Simulation summary

With r2SCAN+rVV10, we obtain for Ag$_2$CdTeI$_2$ (Imm2) a magnetic moment of 0.00 μB per atom.
With PBE+D3(BJ), we obtain for a nanosheet of MoSTe (bilayer, 0° twist, Te atop S) a binding energy per unit area between the two layers of 0.376 J/m².
Calculations on La4Mn2Fe2O11 (P1) with r2SCAN meta-GGA yield a calculated electronic band gap of 0.00 eV.
Calculations on zinc blende GaP (F$\bar{4}$3m) ((001) biaxial strain, ε = +1.2%) with DFT (PBEsol) yield a direction-averaged hole mass m$_h$ (harmonic mean) of 0.197 m0, a polycrystalline shear modulus in the Voigt-Reuss-Hill approximation of 52.39 GPa, a VRH Young's modulus of 129.0 GPa, a strain energy E$_s$ of 2.404 meV/atom and an average in-plane stress (tensile positive) of 1.548 GPa. In the lab, unstrained GaP (F-43m) shows a hole mass of 0.6 m_e (single value) and a Young's modulus of 140 GPa. In the lab, unstrained GaP (zincblende, F-43m) shows a shear modulus of 58 GPa (isotropic polycrystal average).
With DFT (PBEsol), we obtain for alpha-Ti (P63/mmc) (at 15 GPa) a ΔV/V of -9.941 %.
Calculations on MnCoAs (P$\bar{6}$2m) with r2SCAN meta-GGA yield a mean atomic volume of 13.2 A^3/atom.
With r2SCAN meta-GGA, we obtain for GdCoGe$_3$ (I4mm) a calculated density of 8.19 g cm⁻³, an energy relative to competing phases of 6 meV/atom, a cohesive energy E$_c$ of 4.56 eV atom⁻¹ and a Fermi-level density of states of 0.31 per eV per atom.
Calculations on TlBiS2 (R-3m) (at 6 GPa) with PET-OMAD-S (machine-learned potential) yield a K$_0$ of 73 GPa. Experiment gives TlBiS2 (R-3m) at ambient pressure a bulk modulus of 37.6 GPa.
With DFT (PBEsol), we obtain for Ta$_2$CSi (Pmm2) a K$_0$ of 210 GPa.
With HSE06 hybrid DFT, we obtain for MgH(BH$_4$) (I2$_1$2$_1$2$_1$) a calculated min. direct gap of 5.75 eV.
Calculations on TiMoBeGe (P21/m) with r2SCAN meta-GGA yield a calculated density of 6.87 g cm⁻³, a cohesive energy E$_c$ of 4.89 eV atom⁻¹ and a Fermi-level density of states of 0.286 per eV per atom.
Calculations on cubic GaAs with HSEsol yield a calculated lowest direct bandgap of 1.323 eV. In the lab, it shows a band gap of 1.4 eV (zincblende).
With HSEsol, we obtain for delafossite CuGaO$_2$ (+2.4% strain applied along the [0001] axis) a calculated electronic band gap of 2.26 eV. Experimentally, unstrained CuGaO2 (R-3m) has a band gap of 2.55 eV (powder, optical absorption).
Calculations on C in Al24Ga9In3N36 with VASP (PBE+U) yield a defect level above the VBM of 1.326 eV, a log₁₀ C$_p$ of -8.60 cm³/s, a T$_{peak}$ (DLTS) of 650 K and an electron capture coefficient (radiative) of 0.399 10⁻¹³ cm³/s.
With r2SCAN+rVV10, we obtain for stannite-type CuZn$_2$GaS$_4$ a magnetic moment of 0.00 μB per atom.
Calculations on CuZnN (F$\bar{4}$3m) with DFT (PBEsol) (remark: without LO-TO splitting) yield a highest phonon wavenumber at q = 0 (without LO–TO splitting) of 197 cm^-1.